compound  space group  system  method  remark  result  experiment
CrVO4-type InPO₄  -  nitrogen-on-oxygen substitution, at (0.24, 0.47, 0.25), Wyckoff 8g, synthesis conditions most conducive to this defect  r2SCAN with HSE06 band edges  -  defect formation energy at the valence band maximum (q = 0) 2.36 eV; defect formation energy at the valence band maximum (q = -1) 4.69 eV  -
Cu₂CdGeTeS₃  Cm  promethium-on-cadmium substitution  r2SCAN with HSE06 band edges  4f levels left out  transition level ε(+1/0) measured from the VBM 1.19 eV; transition level ε(+1/0) measured down from the CBM 0.01 eV  -
RaGaAlO₄  P321  -  DFT (r2SCAN)  -  per-atom electron population of the occupied Ga(4s) states 0.5; normalized first moment of the occupied Ga 4s projected density of states about the VBM -5.23 eV; per-atom electron population of the occupied Ga(4p) states 0.9; normalized first moment of the occupied Ga 4p projected density of states about the VBM -2.99 eV; per-atom electron population of the occupied Al(3p) states 0.7; normalized first moment of the occupied Al 3p projected density of states about the VBM -2.75 eV  -
KCrF3  C2/m  -  r2SCAN+U  -  mean K on-site force constant 34 N/m; mean Cr on-site force constant 251 N/m; mean F on-site force constant 88 N/m  -
Ga₄Al₂As₃Bi₃  P3m1  under +5.4% shear between [112̄0] and [0001]  DFT (r2SCAN)  -  E(ε) − E(0) 6.983 meV per atom; shear stress τ 1.521 GPa  -
Pt₂PdSb  P4/mmm  -  DFT (r2SCAN)  -  average Bader volume per Pt atom 17.6 Å³; average Bader volume per Pd atom 14.9 Å³; average Bader volume per Sb atom 15.9 Å³  -
RbNaSe  P4/nmm  -  hybrid DFT (HSE06)  -  formation enthalpy -1.20 eV per atom  -
Ti₆CuBi₂  P6̄2m  -  DFT (r2SCAN)  -  plasma frequency ωp 1.75 eV; square root of the mean-square Fermi velocity 1.79 ×10⁵ m/s; λ × ρ0 29.8 ×10⁻¹⁶ Ω m²; min. plasma freq. 1.06 eV; ωp,max 2.64 eV; figure of merit ρλ along the optimal transport axis 13.3 ×10⁻¹⁶ Ω m²  -
Ca₃(PO₄)₂  R3̄m  -  hybrid DFT (HSE06)  -  theoretical band gap 7.48 eV  -
Li₄Sn₃O₈  R3̄m  -  DFT (r2SCAN)  -  Sn-site Vzz 11.1 ×10²¹ V/m²; asymmetry parameter η of the Sn EFG tensor 0.09  -
BaZn₃(BO₃)₂F₂  P3̄  (0001) face, F termination above Ba, from the bulk band edges  hybrid DFT (HSE06)  -  CBM depth below vacuum 0.88 eV  -
CoSn(BO₃)₂  R3̄  -  r2SCAN+U  -  Co-projected spin moment magnitude from a calculation with spin-orbit coupling 2.66 μ_B; net spin moment μS from a spin-orbit calculation 3.00 μB per formula unit  -
BaCa₂As₂  P3̄m1  -  r2SCAN and r2SCAN+rVV10  -  clamped-ion dielectric permittivity ε(∞) 6.46; vibrational part of the static dielectric constant 6.99; refractive index (RI) 2.54; birefringence Δn 0.053; sub-bandgap reflectance 0.190; electronic part of the polarisability (αel) 25.0 Å³ per formula unit  -
BaZrO3  I4/mcm  Zr vacancy, in the growth that favours it most  r2SCAN with HSE06 band edges  -  energy of defect formation with the Fermi level at the gap centre 2.34 eV  -
Fe₃Ge₂  P6̄m2  -  DFT (r2SCAN)  -  imaginary part of the interband dielectric function at 0.5 eV 34; imaginary part of the interband dielectric function at 0.75 eV 26; imaginary part of the interband dielectric function at 1 eV 30; imaginary part of the interband dielectric function at 1.25 eV 26; imaginary part of the interband dielectric function at 1.5 eV 24; imaginary part of the interband dielectric function at 2 eV 23  -
In2Ta3Te6  R32  -  r2SCAN+rVV10  -  N(EF) including spin-orbit coupling 0.36 per eV per atom  -
La4NiGa  P21/m  -  DFT (r2SCAN)  -  mean atoms-in-molecules (AIM) charge on La 0.87 e; mean atoms-in-molecules (AIM) charge on Ni -1.72 e; mean atoms-in-molecules (AIM) charge on Ga -1.76 e  -
In₆BrCl₅  C2/m  -  r2SCAN+rVV10  -  mean atoms-in-molecules (AIM) charge on In 0.75 e; mean atoms-in-molecules (AIM) charge on Br -0.69 e; mean atoms-in-molecules (AIM) charge on Cl -0.76 e  -
MnVF₅  C2/c  -  r2SCAN+U  -  formation enthalpy -3.08 eV per atom  -
CuNi₂S₃  Fdd2  -  DFT (r2SCAN)  -  plasma frequency ωp 2.72 eV; square root of the mean-square Fermi velocity 2.73 ×10⁵ m/s; λ × ρ0 21.0 ×10⁻¹⁶ Ω m²; min. plasma freq. 1.98 eV; ωp,max 3.44 eV; figure of merit ρλ along the optimal transport axis 15.6 ×10⁻¹⁶ Ω m²  -
Ca₃Au₂Zn₉  Immm  -  DFT (r2SCAN)  -  σ_abs/V for a small spherical nanoparticle in water at λ = 400–700 nm 18 μm²/μm³; σ_abs/V for a small spherical nanoparticle in water at λ = 700–1350 nm 3.4 μm²/μm³  -
AlTi3N4  Pm-3m  -  DFT (r2SCAN)  -  bulk elastic modulus 287 GPa  -
Sn₄Bi₃  I4̄3d  (100) face  r2SCAN+rVV10  -  surface energy per unit area 0.46 J/m2  -
antiperovskite Ni₃CdN  -  -  DFT (r2SCAN)  -  volume per atom 11.1 Å3/atom  volume 11.40 Å³/atom (diffraction)